First-principles data

DFT-PBEsol run on CuNiCo (11-20) surface [P3m1], thickness t = 3.7 Å finished: DOS within ~0.2 eV of EF = 1.294 states/eV per atom, spin polarization near the Fermi level = -73.14 %, maximum local spin moment = 1.922 μB
DFT-HSE06 run on TlGeI2Cl [Cc] finished: computed energy band gap = 1.31 eV
DFT-PBE run on Ti2Hf (100) surface [C2/m], thickness t = 21.2 Å finished: mean NN distance = 2.885 Å, distance between the top and bottom atomic planes of the slab = 20.42 Å, shortest nearest-neighbor distance = 2.807 Å
DFT-PBEsol run on ferroelectric LiNbO3 [R3c], at 16 GPa finished: Voigt–Reuss–Hill shear modulus = 82.55 GPa, polycrystalline Young's modulus (Hill) = 214.7 GPa, single-crystal elastic constant C11 = 281.6 GPa, single-crystal elastic constant C12 = 123.0 GPa, single-crystal elastic constant C13 = 127.3 GPa; vs experimental value: LiNbO3 (R3c) at ambient pressure: shear modulus 68 GPa, Young's modulus 170 GPa, C12 55.6 GPa (single crystal, congruent composition); LiNbO3 (trigonal ferroelectric, point group 3m, R3c) at ambient pressure: C13 75.1 GPa (single crystal, 298 K, impedance spectroscopy resonance); LiNbO3 (trigonal, R3c) at ambient pressure: C11 203 GPa (298 K)
PBE+D3(BJ) run on TaTe2 [P6_3/mmc] finished: ρ_calc = 9.364 g/cc, mean NN distance = 2.790 Å, unit-cell parameter a = 3.625 Å, c = 13.60 Å, shortest interatomic distance involving Ta = 2.790 Å; vs experimental value: TaTe2 (monoclinic, C2/m): density 9.4 g/cm³ (298 K)
DFT-HSE06 run on NaSi2N3 [Cmc2_1] finished: computed energy band gap = 5.76 eV
DFT-r2SCAN run on Rb2GaB5O10·4H2O [C222_1] finished: E_form = -1.93 eV/atom
DFT-PBEsol run on GaAuO2 [R-3m] finished: softest optical mode frequency at q = 0 (negative if unstable) = 98.94 1/cm